First-principles data

At the HSE06+SOC level, ordered WSe0.5S1.5 in P-6m2 shows an intrinsic Seebeck coefficient at 600 K of -291 μV/K and an intrinsic Seebeck coefficient at 900 K of -232 μV/K.
At the PBEsol+D3(BJ) level, MgGa2GeN4 in I-42m shows an electron effective mass of 0.19 m_e.
At the HSE06+SOC level, holes in the valence band of Ag2PdCl4 in Cmce shows a peak τ-scaled power factor σS²/τ at 300 K under the constraint abs(S) ≥ 100 μV K⁻¹ of 15 ×10¹⁰ W/(m K² s).
According to r2SCAN meta-GGA, Au2InSn2 in P21/m has a plasma frequency of 5.93 eV, a root mean square (RMS) electron velocity on the Fermi surface of 9.01 ×10⁵ m/s, a bulk resistivity × electron mean free path of 13.4 ×10⁻¹⁶ Ω m², a lowest free-carrier plasma energy of 5.11 eV, a max. plasma freq. of 6.33 eV and a ρ × λ (best axis) of 12.0 ×10⁻¹⁶ Ω m².
According to DFT (PBEsol), ordered Ta0.5Nb1.5Ni in Amm2 has a lowest ω_opt(Γ) (< 0 if imaginary) of 114.5 cm^-1.
According to r2SCAN meta-GGA, LiPbP3O9 in P-1 (at 300 K) has a cubic-to-harmonic force ratio in percent at classical thermal displacements of 13.
According to r2SCAN meta-GGA, LuNiZn4 in P-6m2 has an average QTAIM atomic volume of Lu of 15.6 Å3, an average QTAIM atomic volume of Ni of 15.2 Å3 and an average QTAIM atomic volume of Zn of 15.2 Å3.
At the r2SCAN+rVV10 level, fcc Pt(110) on β-W(110), fit 3 shows an ideal work of separation of 5.96 J m⁻², a shortest interatomic distance across the interface of 2.58 Å and a contact potential of 0.861 eV.
According to r2SCAN+rVV10, Cu2MnSiTe4 in I-42m has a formation energy of -0.20 eV/atom.
At the PET-OMat-S (machine-learned potential) level, MnNi6Hg in P-6m2 shows a Hill shear modulus of 54.33 GPa, a VRH Young's modulus of 146.4 GPa, an elastic stiffness constant C11 of 229.6 GPa, an elastic stiffness constant C12 of 133.5 GPa, an elastic stiffness constant C13 of 110.3 GPa and an elastic stiffness constant C33 of 273.8 GPa.
According to r2SCAN with HSE06 band edges, an O self-interstitial in SrGeTeO6 in P312 (in the growth that favours it most) has a formation energy at the VBM for charge state -2 of 11.35 eV.
According to r2SCAN meta-GGA, YCu3Pt4O12 in Im-3 (remark: metallic, and in good metals electrons carry most of the heat) has a bulk/shear modulus ratio of 4.38, a longitudinal speed of sound of 5.51 km s⁻¹, a shear wave velocity of 2.30 km s⁻¹, a v_m of 2.61 km s⁻¹, a Debye temperature θ_D of 352 K and a glass limit of κ_lat of 1.2 W/(m K).
At the r2SCAN meta-GGA level, Ca7Cu17O24 in Pm shows a K_0 of 72 GPa.
At the MS2 level, zinc-blende GaSb in F-43m shows a polycrystalline shear modulus G of 32.6 GPa, a polycrystalline Young's modulus E of 80.7 GPa, an aggregate Poisson's ratio of 0.237, an elastic stiffness constant C11 of 81.6 GPa, an elastic stiffness constant C12 of 35.9 GPa and an elastic stiffness constant C13 of 35.9 GPa. In experiments on it, the shear modulus is 35.4 GPa (zincblende, isotropic polycrystal average), the Young's modulus is 85 GPa (polycrystal, 298 K), the Poisson's ratio is 0.3 (sphalerite), the C11 is 88.4 GPa (at 298 K, from ultrasonic wave velocities) and the C12 is 40 GPa.
According to r2SCAN meta-GGA, Sr2PdCu4Ge3 in P-4m2 has a spectral reflectance R(λ) at 450 nm of 48 %, a spectral reflectance R(λ) at 550 nm of 51 %, a spectral reflectance R(λ) at 633 nm of 57 % and a spectral reflectance R(λ) at 650 nm of 58 %.
At the r2SCAN+SOC level, Y2CrPt3Si4 in P-4m2 shows a magnetic anisotropy energy density of 2.18 MJ/m³ and a magnetic anisotropy energy (MAE) of 2.3 meV per magnetic atom.
At the HSE06+SOC level, BiAsTeSe2 in R3m shows a thermopower S (undoped, a direction, 300 K) of -277 μV/K, a thermopower S (undoped, a direction, 600 K) of -146 μV/K, a thermopower S (undoped, a direction, 900 K) of -102 μV/K, an undoped c-axis Seebeck coefficient at 300 K of 91 μV/K, an undoped c-axis Seebeck coefficient at 600 K of 157 μV/K and an undoped c-axis Seebeck coefficient at 900 K of 178 μV/K.
At the r2SCAN meta-GGA level, Y3Ni3Ir in Cmcm shows an average Bader charge of Y of 1.55 e, an average Bader charge of Ni of -1.02 e and an average Bader charge of Ir of -1.60 e.
According to r2SCAN+rVV10 and r2SCAN, PbS in Cmcm has a vibrational frequency with the highest IR intensity of 26 cm^-1, an I_IR of the strongest band of 771 km/mol, an infrared intensity sum of 1756 km/mol and a highest infrared-active longitudinal optical mode frequency of 269 cm^-1. As measured, PbS (galena, Fm-3m) has a zone-centre LO phonon of 210 cm⁻¹ (298 K, natural grains in sulfide ore, Raman).
At the r2SCAN meta-GGA level, the (11-20) surface plane of La3AgSiS7 in P63 (top layer La, then S, La and 2 S, from the bulk band edges) shows a VBM depth below vacuum of 4.44 eV.
At the r2SCAN+rVV10 shifted to the HSE06 gap level, ZnWO4 in C2/c shows a refractive index n_b at 589 nm of 2.05, a refractive index at 589 nm at 52° to the c axis of 2.16 and a principal refractive index at 589 nm (11° from a) of 2.31. Experimentally, ZnWO4 (P2/c) has a refractive index of 2.2.
At the HSE06 hybrid DFT level, SiP2O7 in P63/m shows a clamped-ion dielectric permittivity ε(∞) of 2.47, a refractive index of 1.57, a birefringence Δn of 0.003, an electronic zero-frequency reflectivity R(0) of 0.049 and an α_e of 9.10 Å³ per formula unit.
According to r2SCAN meta-GGA, LaPt3Al2 in P6/mmm has an electronic DOS in a window of about ±0.2 eV centered on the Fermi energy of 0.321 states/eV per atom, a Drude ħω_p (rms average over x, y and z) of 5.710 eV, an in-plane Drude plasma frequency of 3.671 eV, a bare c-axis plasma frequency ω_p,c of 8.419 eV, a (ρλ)_avg over directions of 13.52 10⁻¹⁶ Ω m² and a resistivity–mean free path product in the basal plane of 27.91 10⁻¹⁶ Ω m².
According to DFT-LDA, AlGaTe3 in P21/m has a formation energy of -0.28 eV/atom.